First-principles data

Compound  Symmetry  System  Method  Remark  Result  measured
YCo2Si2  Fmmm  in the unit cell of UCo2Si2  PBEsol+DMFT  -  electronic heat capacity coefficient γ 8.595 mJ/(mol K²)  -
Rh2Ni4In2BC  I4/mmm  -  PBEsol+DMFT  -  electronic heat capacity coefficient γ 20.23 mJ/(mol K²)  -
Pd8AgBi2  Immm  -  r²SCAN  -  energy above hull 22 meV/atom; cohesive energy 3.84 eV/atom; states at Fermi level 0.41 per eV per atom; unenhanced Sommerfeld coefficient 10.7 mJ/(mol K²); density 11.91 g/cm³; formation energy with spin-orbit coupling -0.141 eV/atom  -
Ba(OH)I·4H2O  P-1  -  r²SCAN+rVV10  -  vibrational entropy (50 K) 40 J/(mol K); vibrational entropy (100 K) 98 J/(mol K); vibrational entropy (200 K) 195 J/(mol K); vibrational entropy (298 K) 272 J/(mol K); vibrational entropy (600 K) 443 J/(mol K); vibrational entropy (1000 K) 594 J/(mol K)  -
Ir3Bi2S2  C2/m  -  r²SCAN  -  energy above hull 126 meV/atom; cohesive energy 4.72 eV/atom; states at Fermi level 0.34 per eV per atom; unenhanced Sommerfeld coefficient 5.53 mJ/(mol K²); density 11.98 g/cm³; formation energy with spin-orbit coupling -0.101 eV/atom  -
thallium tantalum selenide (Tl3TaSe4)  I-43m  -  r²SCAN+rVV10  -  vibrational entropy (50 K) 124.8 J/(mol K); vibrational entropy (100 K) 226.4 J/(mol K); vibrational entropy (200 K) 348.8 J/(mol K); vibrational entropy (298 K) 424.8 J/(mol K); vibrational entropy (600 K) 562.4 J/(mol K); vibrational entropy (1000 K) 664.0 J/(mol K)  -
MnCrS4  P-6m2  SL with (m, n) = (1, 1)  PBEsol+DMFT  -  electronic heat capacity coefficient γ 16.368 mJ/(mol K²)  -
ScMg2Ru  Immm  -  r²SCAN  -  energy above hull 79 meV/atom; cohesive energy 3.64 eV/atom; states at Fermi level 0.38 per eV per atom; unenhanced Sommerfeld coefficient 3.56 mJ/(mol K²); density 4.40 g/cm³  -
amorphous iron-boron alloy (66 at.% Fe and 34 at.% B)  -  -  r²SCAN  a learned potential made the glass  vibrational entropy at 300 K 2.56 k_B per atom; zero-point energy 58.6 meV/atom  -
Cu2MgO4  P3m1  -  r²SCAN  -  energy above hull 60 meV/atom; cohesive energy 4.22 eV/atom; states at Fermi level 0.17 per eV per atom; unenhanced Sommerfeld coefficient 2.73 mJ/(mol K²); density 5.05 g/cm³  -
ScPoBr  Pmmn  -  r²SCAN+rVV10  -  vibrational entropy (50 K) 24.0 J/(mol K); vibrational entropy (100 K) 57.0 J/(mol K); vibrational entropy (200 K) 101.7 J/(mol K); vibrational entropy (298 K) 129.9 J/(mol K); vibrational entropy (600 K) 181.5 J/(mol K); vibrational entropy (1000 K) 219.3 J/(mol K)  -
CaMg2Ru  Cmcm  -  r²SCAN  -  energy above hull 135 meV/atom; cohesive energy 2.93 eV/atom; states at Fermi level 0.44 per eV per atom; unenhanced Sommerfeld coefficient 4.16 mJ/(mol K²); density 3.57 g/cm³  -
Sc2WC2  C2/c  -  PBEsol+DMFT at 600 K with a fixed double counting  -  magnetic ions' share of the states at the poorer edge of the gap by DMFT, taken as 0 if there is no gap or a wide band sets it 0.00 %; electronic heat capacity coefficient by DMFT 4.975 mJ/(mol K²)  -
MoAlB MAB phase  Cmcm  -  r²SCAN  -  electron phonon coupling lambda 0.22; three lowest branches share of lambda 30 %; superconducting temperature 0.00 K; superconducting temperature anisotropic 0.00 K; Sommerfeld coefficient with phonon enhancement 2.0 mJ/(K² mol of formula units); states of both spins at Fermi level 0.23 per eV per atom  Sommerfeld coefficient = 1.941 mJ/(mol K²) (from the low-temperature heat capacity, on a polycrystal)
ScPtPdIn  F-43m  (110) slab, 4.6-Å-thick slab  PBEsol+DMFT  -  electronic heat capacity coefficient γ 5.208 mJ/(mol K²)  -
weberite-type Na2Te2O7  -  -  r²SCAN  -  vibrational entropy (50 K) 13 J/(mol K); vibrational entropy (100 K) 55 J/(mol K); vibrational entropy (200 K) 145 J/(mol K); vibrational entropy (298 K) 220 J/(mol K); vibrational entropy (600 K) 384 J/(mol K); vibrational entropy (1000 K) 517 J/(mol K)  -
La3Zn4In4  Immm  -  r²SCAN  -  energy above hull 100 meV/atom; cohesive energy 2.94 eV/atom; states at Fermi level 0.48 per eV per atom; unenhanced Sommerfeld coefficient 12.5 mJ/(mol K²); density 7.06 g/cm³  -
KNi2S2  I4/mmm  -  PBEsol+DMFT  -  electronic heat capacity coefficient γ 21.745 mJ/(mol K²)  Sommerfeld coefficient = 68 mJ/(mol K²) (from 1.8 to 20 K, from the heat capacity, on a polycrystal)
Sc5RuAl4  P4/mmm  -  PBEsol+DMFT  -  electronic heat capacity coefficient γ 9.52 mJ/(mol K²)  -
B3P2Sb  P3m1  -  r²SCAN  -  lowest optical phonon at the zone centre (negative if imaginary) 80.21 cm⁻¹; mean linear thermal expansion coefficient at 300 K 3.358 10⁻⁶/K; mean Grüneisen parameter at 300 K 0.717; heat capacity at constant pressure at 300 K 97.86 J/(mol K); entropy at 298.15 K 87.60 J/(mol K)  -
Mg2Ag2Ga  Cmc2_1  -  r²SCAN  -  energy above hull 70 meV/atom; cohesive energy 2.51 eV/atom; states at Fermi level 0.24 per eV per atom; unenhanced Sommerfeld coefficient 2.80 mJ/(mol K²); density 6.09 g/cm³  -
CeTe2Se  Cmcm  -  r²SCAN+rVV10  -  energy above hull 8 meV/atom; cohesive energy 4.36 eV/atom; states at Fermi level 0.27 per eV per atom; unenhanced Sommerfeld coefficient 2.52 mJ/(mol K²); density 6.73 g/cm³; formation energy with spin-orbit coupling -1.353 eV/atom  -
SrMgIn  P-62m  -  r²SCAN  -  energy above hull 36 meV/atom; cohesive energy 2.36 eV/atom; states at Fermi level 0.63 per eV per atom; unenhanced Sommerfeld coefficient 4.47 mJ/(mol K²); density 4.09 g/cm³  -
Y5Mg24  I-43m  -  r²SCAN  -  vibrational entropy (50 K) 78 J/(mol K); vibrational entropy (100 K) 302 J/(mol K); vibrational entropy (200 K) 687 J/(mol K); vibrational entropy (298 K) 948 J/(mol K); vibrational entropy (600 K) 1438 J/(mol K); vibrational entropy (1000 K) 1804 J/(mol K)  -